DFT results

crystal  symmetry  measured  functional  result
zinc-blende GaSb  F-43m, #216  linear thermal expansion coefficient = 6.9 10⁻⁶/K (zincblende, 300 K), Grüneisen parameter = 0.75 (high-temperature value, thermal expansion), heat capacity = 11.6 cal/(mol K) (298 K, calorimetry), standard entropy = 76.1 J/(mol K) (298 K)  PBEsol  direction-averaged CLTE at 300 K 6.459 ppm/°C; Grüneisen parameter at 300 K 0.727; molar heat capacity at constant pressure and 300 K 47.80 J/(mol K); standard entropy at 298.15 K 77.54 J/(mol K)
hexagonal Li3Sb  P63/mmc, #194  -  PET-OMAD-S (machine-learned potential)  direction-averaged CLTE at 300 K 32.65 ppm/°C; CTE perpendicular to c at 300 K -15.04 ppm/°C; linear thermal expansion coefficient parallel to the c axis at 300 K 128 ppm/°C; Grüneisen parameter at 300 K 1.468; molar heat capacity at constant pressure and 300 K 91.72 J/(mol K); standard entropy at 298.15 K 110.00 J/(mol K)
NaAlF4  P21/m  -  a learned potential, harmonic, on a structure that the potential relaxed and DFT didn't  ZPE (MLIP) 61.7 meV/atom; vibrational entropy at 298 K from a machine-learning potential 126.0 J/(mol K)
YRu3B2  P6/mmm  Sommerfeld coefficient = 14.88 mJ/(mol K²) (at a low temperature, from the heat capacity, on a polycrystal)  r2SCAN with the coupling to phonons  γ (r2SCAN) 13.65 mJ/(mol K²)